{"compound": "K4Nb3O8F2", "space_group": "Cmmm", "system": "spin-restricted", "method": "r2SCAN", "formation energy [eV/atom]": -2.83}
{"compound": "hexagonal tungsten carbide", "system": "under an applied pressure of 5 GPa", "method": "r2SCAN", "remark": "without LO-TO splitting", "highest optical phonon frequency at Γ [1/cm]": 631}
{"compound": "Sc3Ir10Zn7", "space_group": "C2/m", "method": "r2SCAN", "calculated density [g/cm^3]": 14.52, "atomisation energy per atom [eV/atom]": 5.17, "density of states at the Fermi energy [per eV per atom]": 0.39}
{"compound": "FeCN2", "space_group": "P63/mmc", "method": "PBE", "largest local moment [Bohr magnetons]": 3.13, "saturation magnetisation μ_0M_s [T]": 0.00, "magnitude of the spin polarization at the Fermi level [%]": 0.0, "energy gain of the FM state over the most stable alternative spin configuration [meV per magnetic atom]": -177}
{"compound": "Ga3P2As", "space_group": "I-4m2", "method": "PBEsol", "min. optical phonon freq. at Γ (imag. as negative) [1/cm]": 79.17, "average lattice thermal conductivity at 300 K [W m-1 K-1]": 37.17, "lattice thermal conductivity κ_⊥ (normal to c) at 300 K [W m-1 K-1]": 41.18, "direction-averaged lattice contribution to the thermal conductivity at 300 K with every element isotopically pure [W m-1 K-1]": 38.32}
{"compound": "AgO (silver(II) oxide)", "space_group": "Pm-3n", "method": "r2SCAN", "volume [A^3/atom]": 13.0, "expt.": "AgO (C2/c): volume 13.33 Å³/atom (diffraction)"}
{"compound": "3C-silver", "method": "BLYP", "θ_D from elastic constants [K]": 170.9, "expt.": "Debye temperature 225 K (bulk)"}
{"compound": "B1 calcium sulfide", "system": "under an applied pressure of 3 GPa", "method": "GW (G0W0 from LDA)", "calculated energy band gap [eV]": 3.98, "expt.": "CaS (Fm-3m) at ambient pressure: band gap 4.41 eV"}
{"compound": "Cs2AgSb", "space_group": "Cmcm", "system": "start: HSE06", "method": "G0W0 from HSE06", "minimum direct energy gap E_g from HSE06-based G₀W₀ [eV]": 2.29, "smallest vertical gap relative to the band gap E_g, both from HSE06-based G₀W₀ [eV]": 0.02}
{"compound": "Cs2K2HgS2", "space_group": "P3m1", "method": "r²SCAN with spin-orbit coupling", "r2SCAN spin splitting at the conduction band minimum [meV]": 313, "fraction of the valence-band-edge spin texture along a single axis (r2SCAN) [%]": 99, "r2SCAN spin splitting at the valence band maximum [meV]": 7, "linear spin-splitting coefficient at the valence band maximum (r2SCAN) [eV Å]": 0.07, "valley splitting energy at the top of the valence band with the r2SCAN meta-GGA [meV]": 0.000}
{"compound": "YTi3N4", "space_group": "Pm-3m", "method": "PET-OMAD-S (machine-learned potential)", "polycrystalline transverse sound velocity [km s⁻¹]": 5.407, "θ_D from elastic constants [K]": 812.4}
{"compound": "tetragonal lead tin fluoride", "method": "PBEsol", "volume [A^3/atom]": 16.1}
{"compound": "Cs2PtSb2", "space_group": "Cmcm", "method": "HSEsol", "net magnetization [Bohr magnetons per atom]": 0.13}
{"compound": "LiCo3B2", "space_group": "P6/mmm", "method": "PBE", "volume [A^3/atom]": 10.1}
{"compound": "Li4CuBeGe2", "space_group": "P-6m2", "method": "r2SCAN", "calculated density [g/cm^3]": 3.43, "signed distance to the hull of all other phases (positive above) [meV/atom]": 36, "atomisation energy per atom [eV/atom]": 3.01, "density of states at the Fermi energy [per eV per atom]": 0.14}
{"compound": "HfSiC2", "space_group": "Cm", "method": "SevenNet-0 (machine-learned potential)", "min. optical phonon freq. at Γ (imag. as negative) [1/cm]": 40.61}
{"compound": "Be2(BO3)F", "space_group": "R-3c", "method": "r2SCAN", "volume [A^3/atom]": 10.1, "expt.": "volume 10.16 Å³/atom (153 K, diffraction)"}
{"compound": "Li4Rh6PtGe6", "space_group": "Im-3m", "method": "r2SCAN", "volume [A^3/atom]": 15.1}
{"compound": "RbGeTaS5", "space_group": "P-1", "method": "r²SCAN+rVV10", "net magnetization [Bohr magnetons per atom]": 0.00}
{"compound": "Cs3CuPdS4", "space_group": "Cmc21", "system": "element: Cu", "method": "harmonic phonons in HSE06 (as a correction to r²SCAN's)", "rms vibrational amplitude of copper along a single axis at 0 K with the HSE06 hybrid functional [angstrom]": 0.047, "rms vibrational amplitude of copper along a single axis at 298 K with the HSE06 hybrid functional [angstrom]": 0.131}
{"compound": "ZrB12 (zirconium dodecaboride)", "space_group": "Fm-3m", "system": "wavelength: 633, thickness: 10", "method": "r²SCAN, from the optical spectrum", "Drude plasma frequency [eV]": 6.63, "expt.": "plasma energy 5.5 eV (25 K, fit to reflectivity and ellipsometry)"}
{"compound": "Pd2AuInSn", "space_group": "P3m1", "method": "PBEsol", "min. optical phonon freq. at Γ (imag. as negative) [1/cm]": 64.68, "phonon-limited in-plane resistivity ρ_ab at 300 K [μΩ-cm]": 13.85, "phonon-limited resistivity along the c axis at 300 K [μΩ-cm]": 31.38, "total EPC strength λ": 0.524, "electron MFP at 300 K [nm]": 7.292}
{"compound": "monoclinic CaGe2O5", "method": "r2SCAN", "calculated density [g/cm^3]": 4.83, "signed distance to the hull of all other phases (positive above) [meV/atom]": -10, "atomisation energy per atom [eV/atom]": 5.29, "expt.": "CaGe2O5 (phase not stated): density 4.86 g/cm³"}
{"compound": "BVO4", "space_group": "I-4", "system": "+0.8% uniaxial strain along [110]", "method": "PBEsol", "ε(0)": 7.3}
{"compound": "NaBiTe2", "space_group": "I41/amd", "system": "sheared by +4.5% between the [110] and [001] axes", "method": "r2SCAN", "remark": "doubtful: the cells may differ in a second way, such as a distortion that only some of them made, so their differences needn't come from the stated change", "calculated energy band gap [eV]": 0.80}
{"compound": "ordered Ta0.5Nb0.5Mo", "space_group": "P2/m", "method": "r2SCAN", "density of states within about 0.2 eV of the Fermi energy [states/eV per atom]": 0.654, "avg. Fermi velocity v_F [10⁵ m/s]": 6.132, "direction-averaged Drude plasma frequency [eV]": 7.624, "(ρλ)_avg over directions [10⁻¹⁶ Ω m²]": 7.031}
{"compound": "HfTaN2", "space_group": "P63/mmc", "method": "r2SCAN", "formation energy [eV/atom]": -1.47}
{"compound": "Ba2NCl", "space_group": "R-3m", "method": "HSE06", "calculated smallest direct gap [eV]": 1.888}
{"compound": "LiBO2 (lithium metaborate)", "space_group": "Pca21", "method": "r2SCAN", "volume [A^3/atom]": 7.2, "expt.": "LiBO2 (P21/c): volume 9.26 Å³/atom (diffraction)"}
{"compound": "Cs4InNbBr12", "space_group": "R-3m", "method": "HSE06@PBE", "calculated energy band gap [eV]": 2.05}
{"compound": "rock-salt lanthanum monosulfide", "method": "r2SCAN", "total EPC strength λ": 0.421, "electron MFP at 300 K [nm]": 6.532}
{"compound": "KNa2Sb", "space_group": "Fm-3m", "system": "under an applied pressure of 6 GPa", "method": "PBE0@PBE", "calculated energy band gap [eV]": 2.78, "expt.": "KNa2Sb (cubic, Fm-3m): band gap 1.0 eV (p-type photocathode)"}